formula, symmetry, case, method, remark, result, measured
spinel CuIn5S8(100), -, -, r²SCAN, -, surface energy 0.34 J/m², -
CaLa3Fe4O12, Pm, -, r²SCAN+U, -, bulk modulus B0 173 GPa, -
KBS2O8, P4/ncc, -, r²SCAN, -, electron effective mass 0.60 m₀, -
ordered PbBr1.5Cl0.5, C2/m, -, r²SCAN+rVV10 shifted to the HSE06 gap, -, "principal refractive index at 589 nm (axis inclined 16° to c) 2.22; n (E ∥ b, λ = 589 nm) 2.26; index of refraction at 589 nm along a principal axis tilted 43° from a 2.29", -
C3H16N2O8P2, C2/c, -, r²SCAN+rVV10, -, formation enthalpy -1.01 eV atom⁻¹, -
CaTaF7 (calcium heptafluorotantalate), P21/m, -, r²SCAN, -, root-mean-square displacement of fluorine atoms along a at 298 K 0.119 Å; root mean square displacement (RMSD) of F along the crystallographic b axis at 298 K 0.134 Å; rms displacement of F along c at 298 K 0.119 Å, -
Zr2IrGa3, Cm, -, r²SCAN, -, stiffness coefficient c44 68.6 GPa; stiffness coefficient c55 59.5 GPa; stiffness coefficient c66 66.0 GPa; stiffness coefficient c15 3.3 GPa; stiffness coefficient c25 15.7 GPa; stiffness coefficient c35 13.3 GPa, -
C22H14Br2F4N6O2Zn, C2, -, r²SCAN+rVV10, -, formation enthalpy -0.29 eV atom⁻¹, -
C10H6Cl4CuF2N2, P-1, -, r²SCAN+rVV10, -, Cu 3d orbital occupancy per atom 9.3; DOS-weighted average of E − E_VBM over occupied Cu 3d states -2.06 eV; C 2p orbital occupancy per atom 2.6; DOS-weighted average of E − E_VBM over occupied C 2p states -5.77 eV; N 2p orbital occupancy per atom 3.5; DOS-weighted average of E − E_VBM over occupied N 2p states -5.48 eV, -
La5Sn3Br, P63/mcm, -, r²SCAN, -, shear modulus 32.4 GPa; Young's modulus (Y) 81.0 GPa; Poisson's ratio (μ) 0.25; density 6.53 g/cc; bulk modulus under hydrostatic loading 52.9 GPa; universal anisotropic index 0.18, -
La4SbP2Se, P2/m, -, AM05, -, "near-Fermi-level density of states (DOS, window half-width ≈ 0.2 eV) 0.325 states/eV per atom", -
CuAl2-type iron distannide, -, -, SCAN+rVV10, -, magnetic moment 0.64 μ_B/atom, -
Y5Co2Au2, P-1, -, r²SCAN, -, largest local spin moment inside an integration sphere 1.30 μB; energy by which the best altermagnetic configuration is favored over the best non-altermagnetic one -47 meV per magnetic atom, -
ReIr, Pmma, -, r²SCAN, -, "root-mean-square band velocity at EF 6.60 10⁵ m/s; intraband plasma frequency for a-axis polarisation 6.43 eV; ωp,b 6.73 eV; plasma frequency along the c axis 4.58 eV", -
Y6Sn5, Ibam, -, r²SCAN, -, computed energy gap 0.00 eV, -
ordered Hg0.5Cd0.5O, R-3m, "chlorine substitutional on oxygen (Cl_O), in equilibrium with the phases into which the crystal would decompose", r²SCAN with HSE06 band edges, -, energy of formation for net charge -1 with the electron chemical potential at the VBM 4.00 eV, -
Ti2CuAl3, R-3m, "+2.25% biaxial strain in the (11-20) plane, other dimensions held", r²SCAN, -, "near-Fermi-level density of states (DOS, window half-width ≈ 0.2 eV) 0.448 states/eV per atom; electron spin polarization in an energy window around EF -43.94 %; largest on-site spin moment 0.843 μB; strain energy 14.50 meV atom⁻¹; average of the two in-plane principal stresses (tension taken as positive) 6.495 GPa", -
amorphous Si52B25Zr23 oxide, -, -, r²SCAN+rVV10, a learned potential made the glass; this method failed its lab check; its conductivities tend to be low, Allen–Feldman thermal conductivity κAF at T = 100 K 0.381 W m⁻¹ K⁻¹; Allen–Feldman thermal conductivity κAF at T = 150 K 0.504 W m⁻¹ K⁻¹; Allen–Feldman thermal conductivity κAF at T = 200 K 0.588 W m⁻¹ K⁻¹; Allen–Feldman thermal conductivity κAF at T = 250 K 0.648 W m⁻¹ K⁻¹; Allen–Feldman thermal conductivity κAF at T = 400 K 0.760 W m⁻¹ K⁻¹; Allen–Feldman thermal conductivity κAF at T = 500 K 0.803 W m⁻¹ K⁻¹, -
Rh2AgSn2, P4/mbm, -, r²SCAN, -, N(EF) 0.32 per eV per atom, -
AuC3NH5Cl, P21/m, -, r²SCAN+rVV10, -, stiffness coefficient c11 15.7 GPa; stiffness coefficient c12 7.3 GPa; stiffness coefficient c13 14.6 GPa; stiffness coefficient c22 22.9 GPa; stiffness coefficient c23 5.7 GPa; stiffness coefficient c33 28.2 GPa, -
CsYbInSe3, Cmcm, -, r²SCAN+rVV10, -, magnetic moment 0.02 μ_B/atom, -
ScAlN2, Pmc21, "N on Al's site, in the growth that favours it most", r²SCAN with HSE06 band edges, -, formation energy ΔEf with the Fermi level at the center of the bandgap 6.26 eV, -
Ti2NbBi, P42/mmc, -, r²SCAN, -, site magnetic moment (max.) 0.63 μB; net magnetization 0.28 T; magnitude of the spin polarization at the Fermi level 38 %; energy advantage of parallel spin alignment over the best alternative arrangement 14 meV per magnetic atom, -
Sc2RhPtAl4, Amm2, -, r²SCAN, -, bulk modulus B0 119 GPa, -
BaGa(BO3)F2, P63/m, erbium substitutional on barium (Er_Ba), r²SCAN with HSE06 band edges, -, "ZPL for capture of a valence-band hole (initial charge state 0) 5.55 eV; relaxation energy for hole capture in charge state 0 2.52 eV; mean phonon energy Eph for capture of a hole by the 0 charge state 50 meV; lower limit on the Huang–Rhys factor for hole capture by a center of charge 0 49.9; ΔEb (classical, nonradiative hole capture, q = 0) 0.91 eV; PL peak position for radiative hole capture by the 0 charge state 3.03 eV", -
Ca3Cu2Al2, Pbcm, -, r²SCAN, -, worst-axis ρ0λ 48.0 ×10⁻¹⁶ Ω m², -
Cu3As (copper(I) arsenide), Pm-3m, -, r²SCAN, -, Bader partial charge averaged over Cu sites 0.15 e; Bader partial charge averaged over As sites -0.46 e, -
NaGaO2 (sodium metagallate), I-42d, -, r²SCAN+D3(BJ), -, cell volume per atom 12.6 Å3/atom, NaGaO2 (Pna21): volume 13.12 Å³/atom (diffraction)
ordered CdS0.2Se0.8, I-4m2, -, Stillinger-Weber (force field), -, lowest optical phonon frequency at Γ (imaginary shown as negative) 55.79 cm^-1, -
MgScCu, Cmcm, -, r²SCAN, -, cell volume per atom 18.2 Å3/atom, -
P-3m1 MgO2H2(0001) on Pnma Sr2Ge(100), -, -, r²SCAN+rVV10, -, work of separation 0.898 J/m²; minimum interfacial distance 2.44 Å; interfacial dipole -2.20 eV, -
K2ZrGe2O7, C2/c, -, r²SCAN, -, highest polar longitudinal optical phonon frequency 901 cm^-1, -